First-principles data

With PBEsol+U, we obtain for MgLiVO₄ (Cmcm) (external pressure of 5 GPa) an atomic volume of 10 A^3/atom. In the lab, MgLiVO4 (Cmcm) at ambient pressure shows a volume of 10.80 Å³/atom (293 K, diffraction). With r2SCAN meta-GGA, we obtain for W₂FeNi₆ (C2/m) an atomic volume of 12 A^3/atom.